| compound | symmetry | case | functional | remark | result | experiment |
|---|---|---|---|---|---|---|
| gadolinium disulfide (GdS2) | No. 14 | - | hybrid DFT (HSE06) | - | total magnetic moment per atom 2.3 μB/atom | - |
| Mg8N6Zn | No. 193 | point defect Cu_Zn | r²SCAN, against HSE06's band edges | - | donor ionization energy 1.65 eV; acceptor energy level EA measured from the top of the valence band 2.08 eV; depth of the defect's deepest level from the nearer band edge 0.53 eV | - |
| a-(SiO2)0.67(K2O)0.117(CaO)0.212 | - | - | r²SCAN+rVV10 | a learned potential made the glass | density ρ 2.436 g cm⁻³; Young's modulus of elasticity 53.734 GPa; average cation coordination number 4.966; bond length (mean) 2.161 angstrom; formation energy E_f -2.969 eV atom⁻¹ | - |
| GeSe5Zn4 | No. 79 | - | HSEsol | - | min. optical phonon freq. at Γ (imag. as negative) 62.57 1/cm | - |
| Ba2ZnGe2O7 | P-421m | F on O's site, site 8f at 0.08 0.18 0.81 | r²SCAN with HSE06 band edges | - | emission bandwidth at 300 K for hole capture by a center of charge -1 0.67 eV | - |
| AlIr3Y3 | No. 63 | - | DFT (r2SCAN) | - | unscreened Drude plasma frequency ħω_p 2.91 eV; lowest unscreened intraband plasma energy over electric-field directions 2.10 eV; lowest-energy plasmon 12.91 eV; plasmonic FOM (−Re ε/Im ε) at 633 nm 0.19; solar absorptivity of the opaque material 44 %; VLT (10 nm film) 31 % | - |
| C14H5AsO5S2W | No. 2 | - | r²SCAN+rVV10 | - | average Bader volume of W 14.0 Å3; average Bader volume of H 6.5 Å3; average Bader volume of C 11.3 Å3; average Bader volume of As 21.5 Å3; average Bader volume of O 19.8 Å3; average Bader volume of S 25.0 Å3 | - |
| Co3In2O8 | No. 12 | j: 1.1, double counting: fixed, bands: r2scan, kelvin: 600 | r²SCAN+DMFT at 600 K with J = 1.1 eV and a fixed double counting | - | relative DMFT spectral weight of the magnetic ions at the poorer gap edge (taken as 0 for no gap or a gap set by a wide band) 0.00 % | - |
| I2K | No. 12 | - | r²SCAN + spin-orbit coupling | - | magnitude of the valence-band spin splitting 0.00 meV; linear-in-k valence-band spin-splitting parameter 0.00 eV Å; energy separation of the spin-split conduction bands 0.00 meV; CB spin-splitting coefficient α 0.00 eV Å | - |
| Bi10Mo3O24 | No. 5 | point defect H_i | DD-RSH-CAM | - | (0/+) CTL above the VBM 3.27 eV; (0/+) CTL below the CBM 1.31 eV; (-/0) CTL above the VBM 4.18 eV; (-/0) CTL below the CBM 0.40 eV | - |
| RbInS2 | C2/c | - | revPBE+D3 | - | ΔEf -1.0 eV atom⁻¹ | - |
| Ga2O6SrTi | No. 15 | non-spin-polarized | DFT (r2SCAN) | - | ΔEf -2.7 eV atom⁻¹ | - |
| AlCuS4Zn2 | No. 121 | point defect Cu_Zn | r²SCAN with HSE06 band edges | further charges may be stable | (-/0) CTL above the VBM 1.09 eV; (-/0) CTL below the CBM 1.99 eV | - |
| ordered Mg0.5Zn0.5Se | No. 31 | 300 K | r²SCAN+rVV10 | - | phonon thermal conductivity 12 W m⁻¹ K⁻¹; lattice thermal conductivity without isotope scattering 13 W m⁻¹ K⁻¹; phonon thermal conductivity for a grain size of 100 nm 6.3 W m⁻¹ K⁻¹; lattice contribution to the thermal diffusivity 7.6 mm²/s; heat capacity at constant volume (Cv) 1.60 MJ/(m³ K); heat-capacity-weighted anharmonic phonon linewidth as a percentage of frequency 0.83 | - |
| LiLa2IrO6 | P21/c | - | DFT (r2SCAN) | - | splitting between the top valence band and the next same-spin band 0.00 eV | - |
| Co4La15Li4O32Sr | No. 5 | - | r²SCAN+U | - | largest atom-resolved magnetic moment 1.70 Bohr magnetons; volume magnetization μ0M 0.00 T; energy of the lowest non-ferromagnetic order relative to the ferromagnetic state -5 meV per magnetic atom | - |
| a-Hf0.74Al0.26O1.055N0.543 | - | - | r²SCAN+rVV10 | a learned potential made the glass | density ρ 8.598 g cm⁻³; Young's modulus of elasticity 163.035 GPa; average cation coordination number 5.608; bond length (mean) 2.071 angstrom; formation energy E_f -2.886 eV atom⁻¹ | - |
| orthorhombic Ag2SeO4(011)/tetragonal AlGaAs2(100) [zincblende (110)] interface | - | - | r²SCAN+rVV10 | - | ideal work of separation (W_sep) 1.62 J m⁻²; shortest nearest-neighbour distance across the interface 1.81 angstrom; interface dipole -0.38 eV | - |
| MgTe3Zn2 | No. 9 | point defect F_Te, 4a site at x = 0.37, y = 0.41, z = 0.11, growth conditions giving the lowest defect formation energy | r²SCAN+rVV10 with HSE06 band edges | - | formation energy at the VBM for charge state +1 0.57 eV; formation energy at the VBM for charge state 0 2.53 eV; formation energy at the VBM for charge state -1 3.57 eV; formation energy at the VBM for charge state -2 6.40 eV; formation energy at the VBM for charge state -3 9.04 eV | - |
| Co3FeGe | No. 63 | - | DFT (r2SCAN) | - | cell volume per atom 11 A^3/atom | - |
| HfO9Si3Sr | No. 188 | free carriers (electrons) | HSE06 + spin-orbit coupling | - | maximum power factor divided by relaxation time at 300 K 2.9 ×10¹⁰ W/(m K² s); maximum power factor divided by relaxation time at 600 K 7.8 ×10¹⁰ W/(m K² s); maximum power factor divided by relaxation time at 900 K 14 ×10¹⁰ W/(m K² s) | - |
| Ba2BiInS5 | Cmc21 | Mg on In's site, in the growth that favours it most | r²SCAN+rVV10 with HSE06 band edges | further charges may be stable | formation energy with the Fermi level at midgap -0.09 eV | - |
| Fe3AlC | R-3m | (11-20) surface | DFT (r2SCAN) | - | workfunction 4.4 eV | - |
| lithium nickel phosphate (LiNiPO4) | No. 62 | - | r²SCAN+U shifted to the HSE06 gap | - | refractive index along the a axis at 589 nm 1.73; index of refraction along b at a wavelength of 589 nm 1.71; index of refraction for c-polarized light (589 nm) 1.74 | refractive index = 1.713 (single crystal, at 632.8 nm, greatest principal value, Brewster angle) |
| BaAgAuSnSe4 | C2 | at 300 K | r²SCAN+rVV10 | - | frequency at 50% cumulative lattice thermal conductivity 20 1/cm; frequency at 90% cumulative lattice thermal conductivity 62 1/cm | - |
| H6LiN3Sn | No. 14 | - | r²SCAN and r²SCAN+rVV10 | - | low-frequency dielectric constant 5 | - |
| Cl6CsHoSr | No. 149 | - | hybrid DFT (HSE06) | 4f levels left out | calculated bandgap energy 7.0 eV | - |
| bobjonesite (VO(SO4)·3H2O) | - | - | r²SCAN+U+rVV10 | - | ΔEf -1.5 eV atom⁻¹ | - |
| Ba3Lu2Bi2O11 | R-3m | - | r²SCANh | - | ΔEf -2.3 eV atom⁻¹ | - |
| HgC2NH8Br3 | No. 11 | - | r²SCAN+rVV10 shifted to the HSE06 gap | - | refractive index n (λ → ∞) 1.83; optical dielectric constant 3.34; n(589 nm) 1.88; zero-frequency electronic birefringence Δn(0) 0.124; birefringence (λ = 589 nm) 0.144; Abbe number (νd) 21 | - |
| Ga3Ir2Ni3 | No. 65 | - | DFT (r2SCAN) | - | Ir local moment 0.06 Bohr magnetons | - |
| PdRh4Sn3Sr2 | No. 115 | - | DFT (r2SCAN) | - | L* (CIELAB colour) 77; CIELAB red-green coordinate a* -1; b* value 2; CIE 1976 a,b chroma 3 | - |